Calculated properties

* hexagonal intermetallic Zr5AlSn3 (10-11) surface (P63/mcm), Sn-terminated, with Zr beneath: DFT (r2SCAN) work function 3.88 eV
* orthorhombic Ca2ZnSb2 (calcium zinc antimonide) (Cmc21): r2SCAN+rVV10 hole mass (along c) 0.19 m_e, hole mass (along b) 0.67 m_e, hole mass (along a) 0.81 m_e
* rhombohedral intermetallic Ba2GaAl (R3m): r2SCAN+rVV10 layer strain when freed 0.4 %, layer spacing in the crystal 9.19 Å, shortest contact between layers 5.07 Å
* tetragonal InAgGeSe4 (I-4), holes: r2SCAN with spin–orbit coupling Seebeck coefficient at 900 K (doping 1e+18 per cm³) 764 μV/K, Seebeck coefficient at 900 K (doping 1e+19 per cm³) 570 μV/K, Seebeck coefficient at 900 K (doping 1e+20 per cm³) 374 μV/K, Seebeck coefficient at 900 K (doping 1e+21 per cm³) 187 μV/K
* monoclinic CsScV2S7 (cesium scandium vanadium sulfide) (C2): r2SCAN+rVV10 mean electron effective mass 2.80 electron masses
* PtAlF7 (P21/c): r2SCAN+rVV10 net magnetic moment 0.00 μB per atom
* hexagonal RbScSe2O6 (P63mc): DFT (r2SCAN) mean Bader charge (Rb) 0.89 e, mean Bader charge (Sc) 2.17 e, mean Bader charge (Se) 2.10 e, mean Bader charge (O) -1.21 e
* hexagonal intermetallic MoCo2 (P63/mmc): hybrid DFT (HSE06) density of states within about 0.4 eV of the Fermi level 0.858 states/eV per atom
* hexagonal CoAuO2 (cobalt gold oxide) (P63/mmc), (10-10) surface plane, spin-unpolarized: DFT (r2SCAN) work function 4.89 eV
* tetragonal TlBa5I4 (thallium barium iodide) (I4/m): r2SCAN+rVV10 plasma frequency 1.80 eV, rms Fermi velocity 4.07 ×10⁵ m/s, resistivity times mean free path 63.0 ×10⁻¹⁶ Ω m², lowest plasma frequency 1.63 eV, highest plasma frequency 2.10 eV, resistivity times mean free path along best axis 48.6 ×10⁻¹⁶ Ω m²
* BaNi2Si (barium nickel silicide), (100)-oriented film, ≈10 Å thick, Ba → La substitution at the outermost Ba sites: DFT (r2SCAN) density of states within about 0.2 eV of the Fermi level 0.719 states/eV per atom
* rhombohedral Cd5Te4S (R3m), holes: HSE06 with spin–orbit coupling Seebeck coefficient at 300 K (doping 1e+18 per cm³) 369 μV/K, Seebeck coefficient at 300 K (doping 1e+19 per cm³) 178 μV/K, Seebeck coefficient at 300 K (doping 1e+20 per cm³) 47 μV/K
* β-SbO2 (C2/c): r2SCANh volume 12.8 Å³ per atom [observed: volume 12.66 Å³/atom (diffraction)]
* Sc2TiZnN (P4/mmm), -3% uniaxial strain along [001]: DFT (r2SCAN) volume 15.5 Å³ per atom
* Ca2SnO4 (Pbam), N on O's site, site 4g at 0.23 0.05 0: hybrid DFT (HSE06) emission width at 300 K (hole capture at charge -1) 0.66 eV
* orthorhombic Zr4N (zirconium nitride) (Cmmm): DFT-LDA (remark: doubtful: it includes the strain energy of another functional's geometry) formation energy -0.84 eV per atom